DFT results

| compound | symmetry | theory | remark | formation energy from the elements [eV per atom] | measured |
|---|---|---|---|---|---|
| monoclinic Ti₂Cu₃ | C2/m | DFT-PBEsol | - | -0.05 | Ti2Cu3 (P4/nmm): formation enthalpy -46.8 kJ/mol (calorimetry) |
| orthorhombic ZnSO₄·7H₂O | P2₁2₁2₁ | vdW-DF-cx | - | -1.13 | formation enthalpy -3077 kJ/mol for ZnSO4(H2O)7, or -1.181 eV/atom (orthorhombic) |
| Ba3Mg2Al7 | R-3m | DFT-r2SCAN | - | -0.21 | - |
| tetragonal EuRhSi | P4/nmm | DFT-r2SCAN | - | -0.94 | - |
| trigonal CsTa₁₆C₈P₄Se₈ | P3m1 | DFT-r2SCAN | - | -0.90 | - |
| monoclinic Ag₂MnCr₂S₆ | C2/m | DFT-r2SCAN | - | -0.73 | - |
| tetragonal V₂RuSi | P4₁22 | DFT-r2SCAN | - | -0.61 | - |
| orthorhombic LiCuNpO₄ | Imma | r2SCAN+U | - | -2.25 | - |
| cubic PdH | Fm3̄m | LAK | - | -0.04 | - |
| orthorhombic Pd₃Au₁₃ | Amm2 | DFT-r2SCAN | - | -0.06 | - |
| rhombohedral BaSrNF | R3m | DFT-HSE06 | - | -1.85 | - |
| hexagonal CdAt₂ | P6₃mc | GAM | doubtful: it includes the strain energy of another functional's geometry | -0.62 | - |
| SnP2O6 | C2221 | DFT-r2SCAN | - | -2.11 | - |
| cubic Pb₂TiGeO₆ | Fm3̄m | DFT-HSE06 | - | -1.84 | - |
| ScNi2Ga2 | I4/mmm | DFT-r2SCAN | - | -0.52 | - |
| monoclinic PdRuSbTe₃ | P2₁ | r2SCAN+rVV10 | - | -0.34 | - |
| monoclinic CoAuF₅ | C2/c | r2SCAN+U | - | -1.70 | - |
| Y2Ni2Pt5Cu | P4/mbm | DFT-r2SCAN | - | -0.75 | - |
| rhombohedral Sn₂S₃ | R3̄m | r2SCAN+rVV10 | doubtful: it relaxed to a cell whose proportions differ from the given one's by over 8% | -0.53 | Sn2S3 (Pnma): formation enthalpy -63 kcal/mol (298 K) |
| trigonal SnTiPtSe₆ | P3̄1m | rSCAN | doubtful: it includes the strain energy of another functional's geometry | -0.70 | - |
| PdHBr6 | C2/m | vdW-DF | - | -0.42 | - |
| Ta7BiP | Cm | r2SCAN+rVV10 | - | -0.28 | - |
| tetragonal BaIr₂Al₂ | P4/nmm | DFT-r2SCAN | - | -0.66 | - |
| triclinic Pb(HF)₂(AsF₆)₂ | P1̄ | r2SCAN+rVV10 | - | -2.25 | - |
| tetragonal InSb | I4/m | DFT-r2SCAN | - | 0.03 | InSb (F-43m): formation enthalpy -7.44 kcal/mol, or -0.161 eV/atom (298 K) |
| α-ZnAl₂S₄ | - | DFT-r2SCAN | - | -1.20 | - |
| monoclinic Y₆CN₂ | C2/m | DFT-r2SCAN | - | -0.97 | - |
| orthorhombic W₂C₃ | Imm2 | RPA@r2SCAN | - | 0.78 | - |
| tetragonal BaRhCoSn₂ | P4/nmm | DFT-HSE06 | doubtful: it includes the strain energy of another functional's geometry | -0.28 | - |
| cubic MgZrRhPd | F4̄3m | DFT-r2SCAN | - | -0.74 | - |
| trigonal Ca₃Ga₃SbSi₂O₁₄ | P321 | r2SCANh | - | -2.71 | - |
| cubic MgPt₇ | Fm3̄m | DFT-r2SCAN | - | -0.35 | formation enthalpy -211.2 kJ/mol (powder, 298 K, solution calorimetry in liquid tin) |